Computed values

PBE+D3(BJ) run on zinc-blende ZnO, +1.2% strain applied along the [110] axis finished: volume = 12.2 Å³ per atom [lab value: unstrained ZnO (P63mc): volume = 11.90 Å³/atom (298 K, diffraction)]
DFT (PBE) run on A15 Mo3Si (Pm-3n), on the lattice of Mo3Ge finished: density of states within about 0.2 eV of the Fermi level = 0.507 states/eV per atom
r2SCAN+U run on Na₂MgMn₃Cl₁₁ (Cm, no. 8) finished: volume = 23.8 Å³ per atom
r2SCAN+U run on Li₂FeO₃ (Cmc2₁, no. 36) finished: density = 3.10 g/cm³, energy above competing phases = 143 meV/atom
GFN1-xTB (tight binding) run on 2H-silicon carbide (P6₃mc, no. 186), -0.75% isotropic strain within the (101̄0) plane finished: lowest optical phonon at the zone centre (negative if imaginary) = 230.7 cm⁻¹
DFT (PBE) run on BaLaSc₂O₅ (P4/mmm, no. 123) finished: density = 5.48 g/cm³, cohesive energy = 6.55 eV/atom, states at Fermi level = 0.21 per eV per atom
PET-OMat-S (machine-learned potential) run on BaSrIn₄P₄ (P3̄m1, no. 164) finished: shear modulus (Hill average) = 32.63 GPa, Young's modulus (Hill average) = 79.94 GPa, elastic constant C11 = 90.14 GPa, elastic constant C12 = 26.06 GPa, elastic constant C13 = 27.45 GPa, elastic constant C33 = 93.89 GPa
DFT (PBEsol) run on GaAl₂PN₄ (I4̄2m, no. 121) finished: volume = 11.0 Å³ per atom
DFT (r2SCAN) run on NaFe(CN2)2 (Pnnm) finished: largest atomic moment = 3.82 μB, magnetisation = 0.00 T, lead of parallel spins over the best other order = -98 meV per magnetic atom
DFT (r2SCAN) run on Ta₂Be₃Sb (P6₃/mmc, no. 194) finished: energy of formation = -0.09 eV per atom
PET-OMat-S (machine-learned potential) run on antiperovskite Sc3InN (Pm-3m) finished: volume = 17.9 Å³ per atom [lab value: volume = 17.60 Å³/atom (diffraction)]
PET-OMAD-S (machine-learned potential) run on Al3Ag (P4/mmm) (remark: without LO-TO splitting) finished: top optical phonon = 292 cm⁻¹